When Hf3N4Zr [P4/mmm] is calculated with HSE, the formation energy per atom is -1.78 eV/atom.
We ran r²SCAN on Ge6LaSr2 [P6/mmm] and found that its formation energy per atom is -0.56 eV/atom.
We ran r²SCAN on NaS2Sn [R-3m] and found that its formation energy per atom is -0.81 eV/atom.
We ran r²SCAN on K5PaF9 [Cmc21] and found that its formation energy per atom is -3.41 eV/atom.
We ran r²SCAN on RbSr(BH4)3 [Pna21] and found that its formation energy per atom is -0.44 eV/atom.
When K5CuAs2 [R-3m] is calculated with PET-OMat-S (machine-learned potential), the formation energy per atom is -0.34 eV/atom.
When In2O7V2 [Fd-3m] is calculated with r²SCAN+U, the formation energy per atom is -2.16 eV/atom.
We ran MACE-MPA-0 (machine-learned potential) on AsGd5Sb4 [I4/mmm] and found that its formation energy per atom is -1.22 eV/atom.
When TiSO4 [Fmm2] is calculated with r²SCAN+U+rVV10, the formation energy per atom is -2.22 eV/atom.
We ran LDA on NbPd [Pnma] and found that its formation energy per atom is -0.20 eV/atom.
When RuP3O9 [C2/c] is calculated with r²SCAN, the formation energy per atom is -1.99 eV/atom.
We ran r²SCAN on A15 Nb3Pb [Pm-3n] and found that its formation energy per atom is 0.03 eV/atom. Measurements on Nb3Pb (Pm-3n) find a formation enthalpy of -41.6 kJ/mol (high-temperature direct synthesis calorimetry).
When Cs3Se6UY2 [C2/m] is calculated with r²SCAN+rVV10, the formation energy per atom is -1.90 eV/atom.
When Ga3RuSc3Si2 [P-62m] is calculated with r²SCAN, the formation energy per atom is -0.74 eV/atom.
When FeSn2 [Fmmm] is calculated with SevenNet-l3i5 (machine-learned potential), the formation energy per atom is 0.02 eV/atom.
We ran r²SCAN on Cs2KO12Pu3 [R-3m] and found that its formation energy per atom is -2.40 eV/atom.
When B2Nb2Ru5Sn [P4/mbm] is calculated with r²SCAN, the formation energy per atom is -0.47 eV/atom.
We ran r²SCAN+rVV10 on As2Ni2Zn [P63mc] and found that its formation energy per atom is -0.25 eV/atom.
We ran r²SCAN on Mn4Fe10AlB4 [P-42m] and found that its formation energy per atom is -0.21 eV/atom.
We ran r²SCAN on orthorhombic K3S4Sb and found that its formation energy per atom is -1.07 eV/atom.
When AgCdI3 [C2/m] is calculated with PBEsol+D3(BJ), the formation energy per atom is -0.69 eV/atom.
When AsCoCu [F-43m] is calculated with LDA, the formation energy per atom is 0.03 eV/atom.
We ran r²SCAN+rVV10 on Ca2I6Sn [C2/m] and found that its formation energy per atom is -1.68 eV/atom.
We ran rev-vdW-DF2 on L12 AuCu3 [Pm-3m] and found that its formation energy per atom is -0.04 eV/atom. Experimentally, it has a formation enthalpy of -0.074 eV/atom (320 K).